Simulation summary

At the HSE level, Mg3Ga2O6 in R3m (on the lattice of Mg3In2O6) shows a calculated band-gap energy of 3.03 eV.
At the vdW-DF-cx level, BaCa2Zn11 in Immm shows a calculated band-gap energy of 0.00 eV.
At the TASK level, Y6PdIn2 in P-62m shows a calculated band-gap energy of 0.00 eV.
At the HSE level, C12H12CaN2O8 in P2_1/c shows a calculated band-gap energy of 3.89 eV.
According to HSE, K2AcNpO6 in P2_1/c has a calculated band-gap energy of 3.04 eV.
According to HISS, HfTiS3Se in Cm has a calculated band-gap energy of 0.98 eV.
At the r²SCAN level, B2AsP in P-4m2 (superlattice with 2/2 periodicity) shows a calculated band-gap energy of 1.10 eV.
According to HSE, ThPaN3 in Pnma has a calculated band-gap energy of 3.20 eV.
At the evGW0@PBEsol level, Na3Ag3Sb2 in R-3m shows a calculated band-gap energy of 0.59 eV.
At the HSE level, V8Au in I4/mmm (-1% (001) biaxial strain) shows a calculated band-gap energy of 0.00 eV.
At the HSE level, a chemically disordered alloy of Ni0.75Fe0.25CO3 in R-3c shows a calculated band-gap energy of 3.37 eV.
According to ωB97X, Ag4Cl2IBr in I-4 has a calculated band-gap energy of 6.89 eV.
At the MN15-L level, Se2S in P2_1 (biaxially strained by -3.6% in the (001) plane, cell otherwise fixed) shows a calculated band-gap energy of 2.17 eV.
According to DD-r2SCANH, Mg4Cd2TeSe5 in P1 has a calculated band-gap energy of 3.47 eV.
According to HSE, D019 Mg3Y in P6_3/mmc has a calculated band-gap energy of 0.00 eV.
According to GGA-PBEsol, CoGaS in Pmn2_1 has a calculated band-gap energy of 0.00 eV.
According to PBEsol+DMFT, Co2Pt in Cm has a calculated band-gap energy of 0.00 eV.
According to HSE, Ga2SbAsSe2 in P3m1 has a calculated band-gap energy of 1.58 eV.
According to HSE, NaMo3Se3 in P6_3/m has a calculated band-gap energy of 0.40 eV.
At the revTPSS level, Lu2CrO6 in I-42m (sheared by +4.5% between the [110] and [001] axes) shows a calculated band-gap energy of 2.24 eV.
At the DD-RSH-CAM level, InAlP2 in P-4m2 shows a calculated band-gap energy of 2.28 eV. In the lab, In0.5Al0.5P (zincblende random alloy, F-43m) shows a smallest direct gap of 2.6 eV (film, low-temperature optical absorption).
At the M08-HX level, In2As2TeSSe4 in P3m1 (1 + 1 superlattice) shows a calculated band-gap energy of 2.69 eV.
At the r²SCAN level, Ti2Mo4Ga in Pnma (spin polarization neglected) shows a calculated band-gap energy of 0.00 eV.
At the HSE06 with spin-orbit coupling level, LaBiOS2 in P4/nmm shows a calculated band-gap energy of 0.66 eV. Experimentally, LaBiOS2 (P4/nmm) has an optical gap of 1.0 eV (from a Tauc plot that assumes a direct transition, at an unstated temperature, by diffuse reflectance, on a powder).
According to GW (G0W0@PBEsol), TiRh in P4/mmm (+2% biaxial strain in the (001) plane) has a calculated band-gap energy of 0.00 eV. In the lab, unstrained TiRh (phase not stated) shows a band gap of 0 eV (a metal, no gap).
According to optB86b-vdW, CrNi3 in Pmmm has a calculated band-gap energy of 0.00 eV.
At the LDA level, KLiBe2As2 in P-3m1 shows a calculated band-gap energy of 1.20 eV.
According to DD-RSH-CAM with spin-orbit coupling, LiCu2TaSe4 in P-42m has a calculated band-gap energy of 3.12 eV.
According to HSE06+D3, cadmium telluromolybdate in P-42_1m (remark: D3 may have made this false) has a calculated band-gap energy of 4.40 eV. Measurements on it find a band gap of 3.59 eV (tetragonal).
At the HSE level, AgAlSnS4 in I-4 shows a calculated band-gap energy of 2.82 eV.
According to GW (G0W0@HSE06), In2Al4As5P in P3m1 has a calculated band-gap energy of 1.90 eV.
At the HISS level, V8Pd in I4/mmm (at 4.5 GPa) shows a calculated band-gap energy of 0.00 eV.